In experiments on BN (zinc blende, F-43m) at ambient pressure, the band gap is 6.1 eV (indirect). We ran r²SCAN on BN (space group F-43m) (at 6 GPa) and found that its calculated band gap is 5.00 eV.

Experimentally, TiO2 (anatase, I41/amd) has a band gap of 3.2 eV (bulk value). When TiO2 (titanium(IV) oxide) (space group #180) is calculated with r²SCAN, the calculated band gap is 3.87 eV.

When unstrained NaCl (Fm-3m) is measured, the band gap is 8.6 eV (298 K). When NaCl (common salt) (ε_[110] = +0.8%, uniaxial) is calculated with HSE06@PBE, the calculated band gap is 6.45 eV.

We ran SCAN on Sc3PbC (space group Pm-3m) and found that its calculated band gap is 0.00 eV.

We ran r²SCAN on NaIOF4 (space group I4) and found that its calculated band gap is 6.07 eV.

We ran HSE06 on Ca2PbSnSe4 (space group #65) and found that its calculated band gap is 0.44 eV.

In the lab, unstrained LaRu2P2 (I4/mmm) shows a band gap of 0 eV (a metal, no gap). We ran PBE on LaRu2P2 (space group #139) (constrained to the LaNi2P2 lattice) and found that its calculated band gap is 0.00 eV.

Experiment gives Mg0.5Zn0.5O (alloy) a band gap of 4.5 eV (film, metastable solid solution). We ran HSE06 on the (11-20) face of ordered Mg0.5Zn0.5O (space group #160) (9.7 Å thick) and found that its calculated band gap is 3.54 eV.

We ran PBE on ordered Mg0.25Cd0.25Zn0.5Te (space group #6) ((001)-plane biaxial strain: -1.5%) and found that its calculated band gap is 1.14 eV.

We ran DD-r2SCANH with spin-orbit coupling on orthorhombic lanthanum orthotantalate and found that its calculated band gap is 5.68 eV.

We ran PBEsol on ordered Sn0.5Si0.5O2 (space group #69) and found that its calculated band gap is 2.14 eV.

When BeS (F-43m) is measured, the band gap is 5.5 eV. When B3 beryllium monosulfide is calculated with HSE06, the calculated band gap is 4.07 eV.

In the lab, unstrained GaPO4 (P3121) shows a band gap of 7.1 eV. We ran B3LYP on GaPO4 (space group C2221) (+1.6% uniaxial strain along [010]) and found that its calculated band gap is 6.72 eV.

In the lab, SrO (Fm-3m) at ambient pressure shows a band gap of 5.77 eV. We ran PBE on NaCl-type strontium monoxide (pressure: 6 GPa) and found that its calculated band gap is 3.27 eV.

We ran r2SCAN+rVV10 on PbBiTh4N4 (space group Cmme) and found that its calculated band gap is 0.00 eV.

We ran HSE06 on Li3BiBr6 (space group #146) and found that its calculated band gap is 4.23 eV.